Al3GaP4 in P3m1, trigonal | r²SCAN | elastic shear modulus 52 GPa | modulus of elasticity in tension 130 GPa
V4NiMg3P16O48 in P2, monoclinic | r2SCAN+U | elastic shear modulus 45 GPa | modulus of elasticity in tension 112 GPa
CrCaO4 in Cmcm, orthorhombic | r²SCAN | elastic shear modulus 27.4 GPa | modulus of elasticity in tension 71.8 GPa | Poisson's ratio σ 0.31 | D_calc 3.17 g/cm^3 | modulus of hydrostatic compression 62.3 GPa | universal elastic anisotropy index 3.1; vs lab value: CrCaO4 (I41/amd): density = 3.12 g/cm³, bulk modulus = 103.7 GPa (powder, energy-dispersive X-ray diffraction in a diamond anvil cell)
huntite-type GdCr3B4O12 | r2SCAN+U | elastic shear modulus 73.9 GPa | modulus of elasticity in tension 196 GPa | Poisson's ratio σ 0.33 | D_calc 4.66 g/cm^3 | modulus of hydrostatic compression 183 GPa | universal elastic anisotropy index 1.9
Cr2ZnF12 in P-1, triclinic | r2SCAN+U+rVV10 | elastic shear modulus 18.4 GPa | modulus of elasticity in tension 45.4 GPa | Poisson's ratio σ 0.23 | D_calc 3.75 g/cm^3 | modulus of hydrostatic compression 27.1 GPa | universal elastic anisotropy index 0.50
IrAsP in P21/c, monoclinic | r²SCAN | elastic shear modulus 127 GPa | modulus of elasticity in tension 310 GPa | Poisson's ratio σ 0.22 | D_calc 10 g/cm^3 | modulus of hydrostatic compression 186 GPa | universal elastic anisotropy index 0.39
inverse trirutile Mn2TeO6 in P21/c | r²SCAN | elastic shear modulus 73 GPa | modulus of elasticity in tension 194 GPa
Co5MnGe3 in P63/mcm, hexagonal | r²SCAN | elastic shear modulus 65 GPa | modulus of elasticity in tension 173 GPa
Zn2Ni5V in I4/mmm, tetragonal | r²SCAN | elastic shear modulus 93.5 GPa | modulus of elasticity in tension 243 GPa | Poisson's ratio σ 0.30 | D_calc 8.79 g/cm^3 | modulus of hydrostatic compression 199 GPa | universal elastic anisotropy index 1.1
Ni3Sn-type AlLa3 in P63/mmc, hexagonal | r²SCAN | elastic shear modulus 20.2 GPa | modulus of elasticity in tension 51.7 GPa | Poisson's ratio σ 0.28 | D_calc 5.95 g/cm^3 | modulus of hydrostatic compression 38.7 GPa | universal elastic anisotropy index 0.17; vs lab value: density = 5.971 g/cm³ (hexagonal, X-ray density)
GaScAg2S4 in I-4, tetragonal | r²SCAN | elastic shear modulus 13.7 GPa | modulus of elasticity in tension 38.4 GPa | Poisson's ratio σ 0.40 | D_calc 4.16 g/cm^3 | modulus of hydrostatic compression 63.7 GPa | universal elastic anisotropy index 0.68
NASICON-type KHf2P3O12 | r²SCAN | elastic shear modulus 53 GPa | modulus of elasticity in tension 141 GPa